DFT results

Task: estimate the r²SCAN0 result for Li2TiF6 in P42/mnm.
Answer: static dielectric constant ε0 8.2

Q: What does r²SCAN with HSE06 band edges give for an O vacancy in orthorhombic ZnGaAlO₄ in Imma, no. 74 (atomic position 8i: 0.23, 0.25, 0.02) (remark: further charges may be stable)?
A: The number of unpaired spins in charge state +2 is 0.00, the number of unpaired spins in charge state +1 is 1 and the number of unpaired spins in charge state 0 is 0.00.

Task: estimate the r²SCAN result for cubic ZrTa₃C₄ in Pm-3m, no. 221.
Answer: unscreened plasma frequency 7.3 eV, RMS Fermi speed 0.91 ×10⁶ m/s, N(EF) for both spins 0.29 per eV per atom, electron–phonon coupling constant λ 0.84, transport e-ph coupling strength (λtr) 1.13 and phonon energy ħω where cumulative λtr(ω) reaches λtr/2 14 meV

Task: estimate the r²SCAN result for monoclinic Tl₃Sr₂PaO₆ in C2/m, no. 12.
Answer: avg. Bader charge (Tl) 0.63 e, avg. Bader charge (Sr) 1.59 e, avg. Bader charge (Pa) 2.84 e and avg. Bader charge (O) -1.32 e

Q: What does r²SCAN give for monoclinic YRh₂In₂ in P2₁/m, no. 11?
A: The volume per atom is 20.5 Å³/atom.

Task: estimate the HSE result for orthorhombic YMO.
Answer: calculated direct gap Eg^dir 1.92 eV
In the lab, YMnO3 (P63cm) shows an optical gap of 1.35 eV (powder, absorption edge).

Task: estimate the r²SCAN+rVV10 result for Ga2Te2S in Cc.
Answer: b-axis electron effective mass 0.36 m_0, electron effective mass along a direction 14° from the reciprocal axis c* 0.42 m_0 and effective mass of electrons at an angle of 14° to the crystallographic a axis 0.72 m_0

Task: estimate the r²SCAN result for Ta and W on each other's sites in TaWMn4 in P-3m1 (charge: 0).
Answer: site-exchange energy for two neighboring atoms -0.08 eV

Task: estimate the AM05 result for Ir8CoRu in P4/m.
Answer: volume per atom 13.5 Å³/atom

Q: What does vdW-DF2 give for TaRh3B in Pm-3m?
A: The density of states within about 0.2 eV of the Fermi energy is 1.546 states/eV per atom.

Task: estimate the r²SCAN+rVV10 result for orthorhombic Sr₂ZnSe₃ in Pnma, no. 62.
Answer: E_hull 39 meV atom⁻¹, energy of cohesion 4.11 eV/atom and ρ 5.02 g/cc

Q: What does GGA-PBEsol give for hexagonal MgNi₂In in P6₃/mmc, no. 194?
A: The calculated energy gap is 0.00 eV.